Calculated properties

## La2PtCuAl4 (Amm2)
HSE06 results
volume: 20.9 Å³/atom

## Tl2CdSnTe4 (I-42m)
r2SCAN+rVV10 results
volume: 32.7 Å³/atom
measured: volume = 32.02 Å³/atom (175 K, diffraction)

## RbCoCrTe3 (P21/m)
r2SCAN+rVV10 results
volume: 29.3 Å³/atom

## Li2MnCl4 (I-4)
HSE06 results
volume: 24.7 Å³/atom

## GaSbS (Cmc21)
r2SCAN+rVV10 results
volume: 25.4 Å³/atom

## HgSO4·3H2O (Cc)
r2SCAN+rVV10 results
volume: 9.8 Å³/atom

## C17H10N5O8Se4 (P-1)
rVV10 results
volume: 12.0 Å³/atom

## Si3P4 (I-42m)
r²SCAN results
volume: 19.0 Å³/atom